First-principles data

r2SCAN+rVV10 predicts that BiTeI (#156) has an effective mass of electrons of 0.37 m_e.
DFT (PBE) gives TiMnCo2Sb2 (P-4m2) a mass density of 7.61 g/cm³, a ΔE vs. competing phases of 39 meV/atom, a cohesive energy E_c of 4.44 eV atom⁻¹ and a total density of states (TDOS) at E_F of 0.44 per eV per atom.
r2SCAN meta-GGA predicts that Li₂SiAs₂ (#122) has a volume per atom of 19.5 Å³ per atom.
DFT (PBEsol) predicts that SrFI (P4/nmm) has a volume per atom of 26.1 Å³ per atom.
DFT-LDA predicts that half-Heusler HfNiSi has a direction-averaged hole mass m_h (harmonic mean) of 0.738 m_e.
DFT (PBEsol) predicts that Li₄BaZn₄ (#164) has a mass density of 4.23 g/cm³ and a total density of states (TDOS) at E_F of 0.52 per eV per atom.
r2SCAN meta-GGA predicts that MnMoN2 (R3m) has a mass density of 7.42 g/cm³ and a cohesive energy E_c of 5.25 eV atom⁻¹.
r2SCAN meta-GGA gives GdAuAl₄Ge₂ (#166) a mass density of 6.33 g/cm³, a ΔE vs. competing phases of -13 meV/atom, a cohesive energy E_c of 4.20 eV atom⁻¹ and a total density of states (TDOS) at E_F of 0.19 per eV per atom.
r2SCAN meta-GGA predicts that Co3Ni2Be4B (P4/mmm) has an incompressibility of 229 GPa.
r2SCAN meta-GGA gives NiB (Cmcm) an average DOS within approximately ±0.2 eV of the Fermi level of 0.268 states/eV per atom, a mean Fermi velocity ⟨v_F⟩ of 4.806 10⁵ m/s, a Drude plasma energy ħω_p averaged over directions of 5.078 eV and a direction-averaged ρλ of 10.93 10⁻¹⁶ Ω m².
r2SCAN with the coupling to phonons predicts that Pt2Si (I4/mmm) has an electronic heat capacity coefficient γ_el (r2SCAN functional) of 2.10 mJ/(mol K²).
r2SCAN+rVV10, without spin-orbit coupling predicts that Li₂BaAs₂ (#139) has an effective mass of electrons of 0.42 m_e.
r2SCAN meta-GGA predicts that NaCuPdBr₆ (#146) has a formation enthalpy of -0.66 eV atom⁻¹.
r2SCAN+rVV10 predicts that BiMnO₃ (#161) has a formation enthalpy of -1.75 eV atom⁻¹.
r2SCAN meta-GGA gives K3Ho(PO4)2 (P21/m) a mass density of 4.08 g/cm³ and a ΔE vs. competing phases of -42 meV/atom.
revTPSS predicts that CrB-type CaSi has a volume per atom of 23.5 Å³ per atom. Experimentally, it has a volume of 24.22 Å³/atom (diffraction).